Computed values

According to rev-vdW-DF2, YInTe2 (space group R-3m) has a volume per atom of 33.4 Å³/atom.
According to DFT-r2SCAN, Li2HgO2 (space group #139) has a mass density of 7.09 g/cc, an E_compound − E_competing phases of -7 meV atom⁻¹ and a crystal binding energy relative to isolated atoms of 3.22 eV atom⁻¹.
According to DFT-HSE06, Li3Cd2InS4 (space group #164) has a volume per atom of 21.1 Å³/atom.
At the HSE06@PBE level, HfZrO4 (HZO) (space group #115) (+3% uniaxial strain along [110], other dimensions held) shows a calculated VBM–CBM gap of 5.97 eV.
At the DFT-r2SCAN level, Cu3PS4 (space group Pmn21) (species: H2O, start: crystal) shows an energy released on H2O uptake of 0.64 eV per molecule and a gravimetric H2O uptake in the first step of 0.0 %.
According to DFT-PBEsol, macedonite (lead titanium oxide) (at 10 GPa) (remark: doubtful) has an average lattice thermal conductivity at 300 K of 4.745 W/m-K, a κ_L perpendicular to c at 300 K of 5.335 W/m-K, a lattice thermal conductivity κ_L along c at 300 K of 3.565 W/m-K and an average lattice thermal conductivity of the isotopically pure crystal at 300 K of 4.761 W/m-K. Experimentally, PbTiO3 (P4mm) at ambient pressure has a thermal conductivity of 2 W/(m K) (single crystal).
At the DFT-r2SCAN level, Rh2SiTe2 (space group #164) shows a mass density of 7.69 g/cc, an E_compound − E_competing phases of 179 meV atom⁻¹, a crystal binding energy relative to isolated atoms of 4.46 eV atom⁻¹ and a density of states at the Fermi level of 0.51 per eV per atom.
At the r2SCAN+rVV10 level, CaZr(BO3)2 (calcium zirconium borate) (space group #167) shows a mass density of 3.64 g/cc, an E_compound − E_competing phases of 28 meV atom⁻¹ and a crystal binding energy relative to isolated atoms of 6.98 eV atom⁻¹.
At the PET-OMAD-S (machine-learned potential) level, half-Heusler LiCdAs (space group F-43m) shows a volume per atom of 20.2 Å³/atom.
According to DFT-r2SCAN, CsCl-type MgRh (space group #221) has a ΔE_f of -0.47 eV atom⁻¹.
At the HSE06@PBE level, ZrOSe (space group #115) shows a calculated VBM–CBM gap of 1.90 eV.
At the DD-RSH-CAM with spin-orbit coupling level, Tl2SCl6 (space group #225) shows a calculated VBM–CBM gap of 3.33 eV.
According to DFT-r2SCAN, RhTe2 (space group Pa-3) has an a-axis lattice constant of 6.500 angstrom, a mass density of 8.660 g/cc and an average nearest-neighbor distance of 2.684 angstrom. In experiments on it, a = 6.441 Å (pyrite, low-temperature form) and the density is 8.89 g/cm³ (pyrite, polycrystal, X-ray density from lattice parameter).
At the HSE03 level, half-Heusler lithium zinc nitride (at 15 GPa) shows a calculated VBM–CBM gap of 2.28 eV. Experiment gives LiZnN (F-43m) at ambient pressure a band gap of 1.98 eV (photoacoustic spectroscopy).
According to r2SCAN+rVV10, ZrNI (zirconium nitride iodide) (space group #40) has a net spin moment of 0.00 μ_B/atom.
At the RPBE level, the Bi2GeTe4(0001) surface (space group #166) shows a RPBE ΔE_ads(*H) of 1.33 eV.
At the DFT-PBE level, U3Fe3Sb4 (space group I-43d) shows a volume per atom of 20.3 Å³/atom.
At the r2SCAN+rVV10 level, rock-salt SrO (space group Fm-3m) shows a net spin moment of 0.00 μ_B/atom.
At the DFT-r2SCAN level, K9Pb (space group R-3) shows a ΔE_f of -0.04 eV atom⁻¹.
According to Boltzmann equation in PET-MAD, on a structure that the potential relaxed and DFT didn't, RbInMo2O8 (space group R-3) (temperature: 300) has an average κ_L at 300 K (MLIP, BTE) of 1.12 W/m-K, a largest principal value of the lattice thermal conductivity tensor at 300 K (machine learning interatomic potential, phonon BTE) of 1.38 W/m-K, a Boltzmann-transport lattice thermal conductivity κ_l along the poorest-conducting direction at 300 K from a machine-learned force field of 0.61 W/m-K, a ratio of largest to smallest principal lattice thermal conductivity at 300 K from the phonon Boltzmann equation with a machine-learnt potential of 2.25, an orientation-averaged phonon thermal conductivity at 300 K excluding phonon-isotope scattering (BTE with MLIP force constants) of 1.13 W/m-K and an average phonon linewidth-to-frequency ratio at 300 K from the Boltzmann transport equation with a machine-learned interatomic potential of 5.3 %.
According to DFT-PBE, In6Te4Se5 (space group Cm) has a mass density of 5.30 g/cc, an E_compound − E_competing phases of 28 meV atom⁻¹ and a crystal binding energy relative to isolated atoms of 2.86 eV atom⁻¹.
At the rev-vdW-DF2 level, Cd3HfCl6 (space group #12) shows a ΔE_f of -1.34 eV atom⁻¹.
At the r2SCAN+rVV10 level, RbAgLa2Se4 (space group #166) shows a calculated direct gap E_g^dir of 2.48 eV.
According to DFT-PBEsol, delafossite copper gallium oxide (+2.4% biaxial strain in the (0001) plane) (remark: doubtful) has a lattice thermal conductivity κ_L along c at 300 K of 32.30 W/m-K and an average lattice thermal conductivity of the isotopically pure crystal at 300 K of 20.92 W/m-K.
According to PBE+D3(BJ), a sheet of GeScSbSe4 (two layers, turned 180°, Se over Sb) (remark: doubtful: the gap is so narrow that the bands may be crossed or inverted) has a calculated minimum vertical band gap of 0.110 eV.
At the HSE06@PBE level, Tl3TaS4 (space group #217) shows a calculated minimum vertical band gap of 3.341 eV. Measurements on it find an optical gap of 2.6 eV (optical transmittance edge).
According to PET-OMAD-S (machine-learned potential), GaBP2 (space group P-4m2) has an arithmetic mean of the Voigt and Reuss shear moduli of 70.43 GPa, an isotropic Young's modulus in the Voigt–Reuss–Hill (VRH) scheme of 175.4 GPa, a single-crystal elastic constant C11 of 216.4 GPa, a single-crystal elastic constant C12 of 47.09 GPa, a single-crystal elastic constant C13 of 74.98 GPa and a single-crystal elastic constant C33 of 205.8 GPa.
According to DFT-PBE, Li2MoO4 (dilithium molybdate) (space group #31) has a mass density of 2.92 g/cc, an E_compound − E_competing phases of 34 meV atom⁻¹ and a crystal binding energy relative to isolated atoms of 5.32 eV atom⁻¹. Experiment gives Li2MoO4 (R-3) a density of 3.03 g/cm³ (single crystal).
At the DFT-PBE level, WSiAs (space group #129) shows a lowest ω_opt(Γ) (< 0 if imaginary) of 112.3 cm⁻¹.
According to PBEsol+D3(BJ), In2GaAl3N6 (space group #156) (at 10 GPa) has an electron band mass of 0.20 m0.
According to DFT-r2SCAN, HfOsGa2 (space group Cmcm) has a net spin moment of 0.00 μ_B/atom.
According to DFT-PBEsol, Rb3Nb3O6(BO3)2 (space group #157) has a net spin moment of 0.00 μ_B/atom.